BaCu13 (space group Fm-3c); r²SCAN (remark: without LO-TO splitting); highest Γ-point phonon frequency 254 cm⁻¹
SrIn₄AgPd₂ (space group Immm, orthorhombic); HISS (remark: without LO-TO splitting); highest Γ-point phonon frequency 169 cm⁻¹
monoclinic Ba₂BiSbO₆, +3% uniaxial strain along [100], other dimensions held; r²SCAN (remark: without LO-TO splitting); highest Γ-point phonon frequency 660 cm⁻¹
MoPt2-type WPt₂; HISS (remark: without LO-TO splitting); highest Γ-point phonon frequency 200 cm⁻¹
MgCo₆Ge₆ (space group P6/mmm, hexagonal); r²SCAN (remark: has imaginary modes; without LO-TO splitting); highest Γ-point phonon frequency 372 cm⁻¹
LaSc₅Al₄ (space group P4/mmm, tetragonal); GGA-PBEsol (remark: without LO-TO splitting); highest Γ-point phonon frequency 290 cm⁻¹
Ca₂Pt₅AuAl₄ (space group Cmmm, orthorhombic), -0.75% uniaxial strain along [001]; GGA-PBEsol (remark: without LO-TO splitting); highest Γ-point phonon frequency 434 cm⁻¹
Rb₂SiH₆ (space group Fm3̄m, cubic); GGA-PBEsol (remark: without LO-TO splitting); highest Γ-point phonon frequency 1745 cm⁻¹; vs observed: highest zone-centre phonon 1742 cm⁻¹ (powder, Raman)